First-principles data

Calculations on Mo6Sn2O (Fm-3m) with DFT (r2SCAN) yield a mean atomic volume of 16 Å³ per atom.
With r²SCAN+rVV10, we obtain for Sn2AgAs3 (Cc) a mean atomic volume of 27 Å³ per atom.
Calculations on Cd2Ba5As4O2 (C2/m) with r²SCAN+rVV10 yield a mean atomic volume of 26 Å³ per atom.
With PET-OMat-S (machine-learned potential), we obtain for NiPt3MnFe (P4mm) (remark: not the ground state) a mean atomic volume of 13 Å³ per atom.
Calculations on InBa3O (Pm-3m) with PET-OMAD-S (machine-learned potential) yield a mean atomic volume of 32 Å³ per atom.
With DFT (r2SCAN), we obtain for InZnAg2 (P4/mmm) a mean atomic volume of 18 Å³ per atom.
Calculations on PbAgSeI (R3m) with DFT-PBEsol yield a mean atomic volume of 28 Å³ per atom.
With DFT (r2SCAN), we obtain for Mg4Au3 (I4/mmm) a mean atomic volume of 18 Å³ per atom.
With DFT (r2SCAN), we obtain for Al2ZnY2 (C2/m) a mean atomic volume of 22 Å³ per atom.
With DFT (r2SCAN), we obtain for Sn2Ca3S7 (Pbam) a mean atomic volume of 23 Å³ per atom.
Calculations on RbAcMo2O8 (P4/nnc) with DFT (r2SCAN) yield a mean atomic volume of 17 Å³ per atom.
With Tersoff (force field), we obtain for lonsdaleite Si a mean atomic volume of 20 Å³ per atom. Experiment gives Si (Fd-3m) a volume of 20.02 Å³/atom (298 K, diffraction).